First-principles data

Calculations on rhombohedral Pb4SnSTe4 in R-3m with HSE06 yield a calculated lowest direct band-gap energy E_dir of 0.813 eV.
With PBE0-1/3, we obtain for monoclinic La7YO12 in Pm (at 6 GPa) a calculated lowest direct band-gap energy E_dir of 5.447 eV and a median optical excitation energy of 11.63 eV.
With HSE06, we obtain for rhombohedral KLiNb2S6 in R3 (+2% biaxial strain in the (10-10) plane) a calculated lowest direct band-gap energy E_dir of 2.102 eV.
Calculations on triclinic Ba8Sn3GeP8 in P1 (-2.4% biaxial strain in the (001) plane, other dimensions held) with HSEsol yield a calculated lowest direct band-gap energy E_dir of 0.795 eV.
Calculations on orthorhombic RbHS in Cmcm (at 4.5 GPa) with HSE06 yield a calculated lowest direct band-gap energy E_dir of 4.376 eV.
Calculations on rhombohedral CdHg3ZnS5 in R3m with HSE06 yield a calculated lowest direct band-gap energy E_dir of 0.905 eV.
With BLYP, we obtain for tetragonal LaNaOTe in P4/nmm a calculated lowest direct band-gap energy E_dir of 2.643 eV.
Calculations on SrGa4O7 in C2/c with RS-DDH yield a calculated lowest direct band-gap energy E_dir of 5.777 eV.
Calculations on trigonal Li6NCl3(11-20) in P-3m1 (5.4 Å film) with HSE12 yield a calculated lowest direct band-gap energy E_dir of 2.854 eV.
Calculations on tetragonal Cs2HfBr5I in I4mm with M11 yield a calculated lowest direct band-gap energy E_dir of 8.732 eV and a median optical excitation energy of 14.49 eV.
Calculations on orthorhombic KNbO3 in Amm2 (+4.5% shear strain between [001] and [100]) with r²SCAN (remark: doubtful: the cells may differ in a second way, such as a distortion that only some of them made, so their differences needn't come from the stated change) yield a calculated lowest direct band-gap energy E_dir of 3.484 eV.
With PBEsol, we obtain for double perovskite Cs2NaBiBr6 a calculated lowest direct band-gap energy E_dir of 3.203 eV.
Calculations on tetragonal Ga5P2AsSb2 in I-4m2 with PBEsol+D3 yield a calculated lowest direct band-gap energy E_dir of 0.393 eV.
Calculations on Li2Be2PSb in P4mm with HSE06 yield a calculated lowest direct band-gap energy E_dir of 1.448 eV.
With HSEsol, we obtain for a two-dimensional crystal of monoclinic In2Sb4Se4Te5 in Cm (1 layer) a calculated lowest direct band-gap energy E_dir of 0.995 eV.
With LDA, we obtain for rhombohedral InGa5B2P8 in R3m (remark: doubtful: the gap is so narrow that the bands may be crossed or inverted) a calculated lowest direct band-gap energy E_dir of 0.055 eV.
With GW (G₀W₀@HSE06), we obtain for rhombohedral TlGaF6 in R-3 (-1.5% biaxial strain in the (0001) plane) a calculated lowest direct band-gap energy E_dir of 6.893 eV.
Calculations on tetragonal Mg2CuInS4 in I-42m with vdW-DF yield a calculated lowest direct band-gap energy E_dir of 1.086 eV.
With revPBE0, we obtain for orthorhombic SiSe2 in Ibam a calculated lowest direct band-gap energy E_dir of 3.900 eV.
With HSE06, we obtain for orthorhombic YScO3 in Pnma (-3% uniaxial strain along [001], other dimensions held) a calculated lowest direct band-gap energy E_dir of 6.468 eV and a median optical excitation energy of 10.51 eV.
With PBEsol+D3(BJ), we obtain for trigonal InAl2N3 in P3m1 (-3% uniaxial strain along [0001]) a calculated lowest direct band-gap energy E_dir of 1.501 eV.
Calculations on triclinic HgGaBr4 in P-1 (+4.5% biaxial strain in the (001) plane) with evGW0@PBEsol yield a calculated lowest direct band-gap energy E_dir of 4.485 eV.
Calculations on tetragonal NaPN2 in I-42d (on the lattice of CuPN2) with HSE06 yield a calculated lowest direct band-gap energy E_dir of 5.974 eV.
With MS0, we obtain for SnZnSe2 in R3m (at 1 GPa) a calculated lowest direct band-gap energy E_dir of 0.841 eV.
Calculations on Ca3V2O8 in C2/m (-2.25% uniaxial strain along [010], other dimensions held) with HSE06 yield a calculated lowest direct band-gap energy E_dir of 5.271 eV. Experimentally, unstrained Ca3V2O8 (R3c) has an optical gap of 3.5 eV (fundamental absorption boundary, optical absorption).
Calculations on the (11-20) surface of La2Ni2AsP in P-6m2 (4.1 Å film) with PBEsol yield a calculated lowest direct band-gap energy E_dir of 0.295 eV.
With DD-r2SCANH, we obtain for Sn2SeSO10 in C2 a calculated lowest direct band-gap energy E_dir of 6.021 eV.
Calculations on trigonal Ag3PO4 in P-3m1 with rVV10 (remark: doubtful: the gap is so narrow that the bands may be crossed or inverted) yield a calculated lowest direct band-gap energy E_dir of 0.658 eV.
With PBEsol, we obtain for the (110) surface of Ag2SiAs2 in I-42d (12.0 Å film) a calculated lowest direct band-gap energy E_dir of 0.984 eV.
Calculations on trigonal ordered ZrS0.2Se1.8 in P3m1 (at 1.5 GPa) with HISS yield a calculated lowest direct band-gap energy E_dir of 1.951 eV.
Calculations on CdAlInS2Te2 in C2 with TPSS yield a calculated lowest direct band-gap energy E_dir of 1.325 eV.
With BLYP, we obtain for rhombohedral InGaZnO4 in R3m (+3% biaxial strain in the (11-20) plane, other dimensions held) a calculated lowest direct band-gap energy E_dir of 0.700 eV. As measured, unstrained InGaZnO4 (R-3m) has a band gap of 3.27 eV (powder, optical gap).